Crystal  Symmetry  System  experiment  Method  V/N [A^3/atom]
Mn  P6_3/mmc, hexagonal  at 10 GPa  Mn (I-43m) at ambient pressure: volume 12.21 Å³/atom (298 K, diffraction)  r2SCAN  10.1